Simulation summary

| formula | symmetry | system | functional | formation enthalpy [eV atom⁻¹] | experimental value |
|---|---|---|---|---|---|
| Fe2Ge3 | P-4c2, #116 | - | revPBE | -0.07 | - |
| CsSbTe2 | R3m, #160 | - | PBEsol | -0.51 | - |
| WMnBaO6 | P312, #149 | - | r2SCAN | -2.55 | - |
| ZnPb2SSe2 | Imm2, #44 | - | PBEsol | -0.51 | - |
| Ni3Mn | I4/mmm, #139 | - | r2SCAN | -0.17 | - |
| ZnHfS3O12 | R3c, #161 | - | r2SCAN | -1.89 | - |
| C26H36N2O4 | P-1, #2 | - | r²SCAN+rVV10 | -0.19 | - |
| Au3Ag3In2Sb2 | P21/m, #11 | SL with (m, n) = (2, 2) | r2SCAN | -0.03 | - |
| Ru6Ir | R-3m, #166 | - | PBEsol | 0.08 | - |
| Bi2Ba6PTe | P21/c, #14 | - | r²SCAN+rVV10 | -1.28 | - |
| demicheleite-(Br) (BiSBr) | - | - | SCAN | -0.52 | formation enthalpy = -168 kJ/mol (at 298 K, from decomposition pressures) |
| Au3AgCs4 | Im-3m, #229 | - | r2SCAN | -0.24 | - |